Calculated properties

We ran DFT-HSE06 on HgPuSnCl6 in P312 and found that its calculated band gap is 0.85 eV. We ran DFT-HSE06 on SrHfSiO5 in C2/c and found that its calculated band gap is 6.47 eV. When Cs2LiAlAs2 in Ibam is calculated with r2SCAN+rVV10, the calculated band gap is 1.71 eV. We ran DFT-HSE06 on Fr2TeCl6 in Fm-3m and found that its calculated band gap is 3.60 eV. When scheelite-type barium molybdate in I4_1/a is calculated with DD-RSH-CAM, the calculated band gap is 7.43 eV. When BaMoO4 (I41/a) is measured, the band gap is 4.43 eV (Urbach fit of absorption edge). When GdSH in P-6m2 is calculated with SCAN+rVV10, the calculated band gap is 1.57 eV. When GaSiSe3 in P-31m is calculated with DFT-HSE06, the calculated band gap is 1.58 eV. When tetragonal tantalum oxyphosphate is calculated with GW (G₀W₀@r2SCAN), the calculated band gap is 6.43 eV. When Rb3AcBi2S6 in C2/m is calculated with DFT-HSE06, the calculated band gap is 3.01 eV. When Ba7Ta2Nb4O21 in R-3m is calculated with DFT-HSE06, the calculated band gap is 0.00 eV. When nickel diantimonide in Pnnm is calculated with HSE03, the calculated band gap is 0.00 eV. When RuSi in Pnma is calculated with TPSS, the calculated band gap is 0.00 eV. When RuSi (P213) is measured, the band gap is 0.31 eV (activated resistivity). When AsOBr in C2 is calculated with DFT-HSE06, the calculated band gap is 3.62 eV. We ran DFT-r2SCAN on AgAuCr2Se4 in P-6m2 and found that its calculated band gap is 0.76 eV. We ran DD-RSH-CAM on Cd4Zn4S7Se in P3m1 and found that its calculated band gap is 2.29 eV. We ran DFT-HSE06 on NbNi6Si in P-6m2 and found that its calculated band gap is 0.00 eV.